With HSE06 + spin-orbit coupling, we obtain for p-type carriers in hexagonal Pd2Ge a highest power factor over relaxation time (300 K) of 0.59 ×10¹⁰ W/(m K² s), a highest power factor over relaxation time (600 K) of 2.2 ×10¹⁰ W/(m K² s) and a highest power factor over relaxation time (900 K) of 4.5 ×10¹⁰ W/(m K² s). With DFT-r2SCAN, we obtain for alpha-NaSbS2 a volume of 24.4 Å³/atom. Experiment gives NaSbS2 (P-1) a volume of 23.95 Å³/atom (diffraction). With DFT-r2SCAN, we obtain for rhombohedral Sr2BN2Br [R-3m] an energy above hull of 0.0 meV/atom, a cohesive energy of 5.06 eV/atom and a density of 3.75 g/cm³. In experiments on Sr2BN2Br (trigonal), the density is 3.77 g/cm³ (X-ray density). With HSE06 + spin-orbit coupling, we obtain for holes in InNbB2O6 [Pmn21] a Seebeck coefficient at 600 K (doping 1e+18 per cm³) of 684 μV/K, a Seebeck coefficient at 600 K (doping 1e+19 per cm³) of 486 μV/K, a Seebeck coefficient at 600 K (doping 1e+20 per cm³) of 291 μV/K and a Seebeck coefficient at 600 K (doping 1e+21 per cm³) of 118 μV/K. Calculations on trigonal LaInSi2 (lanthanum indium silicide) [P-3m1] (-4.5% biaxial strain in the (11-20) plane) with DFT-HSE06 yield a density of states within about 0.2 eV of the Fermi level of 0.277 states/eV per atom, an energy relative to the unstrained cell of 37.87 meV/atom and a mean in-plane stress, positive in tension of -6.176 GPa. With DFT-r2SCAN, we obtain for hexagonal Pt2ZrGa intermetallic [P6_3/mmc] an electrons per atom (filled shells, Pt 5d) of 8.9, a band centre from the Fermi level (filled shells, Pt 5d) of -3.84 eV, an electrons per atom (filled shells, Zr 4d) of 2.8, a band centre from the Fermi level (filled shells, Zr 4d) of -2.81 eV, an electrons per atom (filled shells, Ga 4s) of 1.2 and a band centre from the Fermi level (filled shells, Ga 4s) of -7.23 eV. Calculations on BaAgPoF [P4/nmm] with G0W0@r2SCAN (with r2SCAN's spin-orbit coupling added) yield a theoretical least direct gap by G0W0 with spin-orbit coupling of 1.38 eV and a theoretical excess of the least direct gap over the band gap by G0W0 with spin-orbit coupling of 0.00 eV. With DFT-r2SCAN, we obtain for rhombohedral Sc4CoNi2 intermetallic [R-3m] a field gradient Vzz (Co) of 0.68 ×10²¹ V/m², a field gradient's asymmetry (Co) of 0.47, a quadrupole coupling size (Co) of 6.91 MHz, a highest NQR line (Co) of 1.45 MHz, a field gradient Vzz (Ni) of -0.84 ×10²¹ V/m² and a field gradient's asymmetry (Ni) of 0.22. With DFT-r2SCAN, we obtain for monoclinic Ca2ZnPtO6 (calcium zinc platinum oxide) [P2_1/c] a bulk modulus of 149 GPa. Calculations on negative charge carriers (e⁻) in monoclinic Ba2WO3F4 [Cc] with r2SCAN + spin-orbit coupling yield a Seebeck coefficient at 900 K (doping 1e+18 per cm³) of -773 μV/K, a Seebeck coefficient at 900 K (doping 1e+19 per cm³) of -575 μV/K, a Seebeck coefficient at 900 K (doping 1e+20 per cm³) of -376 μV/K and a Seebeck coefficient at 900 K (doping 1e+21 per cm³) of -172 μV/K. With DFT-r2SCAN, we obtain for monoclinic Ca3Ir4Ga7 intermetallic [C2/m] an absorption of a small sphere in water (400 to 700 nm) of 18 μm²/μm³ and an absorption of a small sphere in water (700 to 1350 nm) of 4.8 μm²/μm³. Calculations on rhombohedral CsNpCl6 (cesium neptunium chloride) [R-3m] with r2SCAN+rVV10 yield a theoretical least direct gap of 1.14 eV and a theoretical band gap with spin-orbit coupling of 0.88 eV. With DFT-r2SCAN, we obtain for the (101) surface of Mg4ZnIn5 [P4/mmm] (9.4 Å film) a surface energy of 0.60 J/m2. With a thermal average over PBEsol's bands (fitted to HSE06's), we obtain for trigonal InSnO3 (indium tin oxide) [P-31m] an electrons' conductivity mass on HSE06's bands of 0.246 mₑ. Calculations on a Si_Sc center in pyrochlore Sc2Si2O7 [Fd-3m] with DD-RSH-CAM yield a transition level above valence band (+1/0) of 5.51 eV, a transition level below conduction band (+1/0) of 1.74 eV, a transition level above valence band (0/-1) of 6.36 eV and a transition level below conduction band (0/-1) of 0.89 eV. With r2SCAN+rVV10, we obtain for orthorhombic SnO (tin oxide) [Pmn2_1] a mean on site force constant (Sn) of 184 N/m and a mean on site force constant (O) of 155 N/m.